compound & method & volume of the conventional unit cell \\
\hline
Ta2Si (C16, I4/mcm, Z = 4) & experiment & 189.7 Å³, or 15.81 Å³ per atom \\
Nd4MnSe6O (P63mc, Z = 2, diffraction) & experiment & 549.7 Å³, or 22.90 Å³ per atom \\
H7C6BrO3 (P212121, 68 atoms per cell, 200 K, diffraction) & experiment & 692.1 Å³, or 10.18 Å³ per atom \\
Al3Y (hexagonal, low-temperature, P63/mmc, 8 atoms per cell) & experiment & 157.5 Å³, or 19.69 Å³ per atom \\
Th(SiPt)2 (P4/nmm, Z = 2, diffraction) & experiment & 177.2 Å³, or 17.72 Å³ per atom \\
LiGaSe2 (I-42d, Z = 4, single crystal, 296 K, single-crystal X-ray diffraction) & experiment & 368.9 Å³, or 23.05 Å³ per atom \\
GdAl2Si2 (P-3m1, Z = 1, diffraction) & experiment & 101.3 Å³, or 20.26 Å³ per atom \\
CeSnRh (P-62m, 9 atoms per cell, powder X-ray diffraction) & experiment & 196.8 Å³, or 21.87 Å³ per atom \\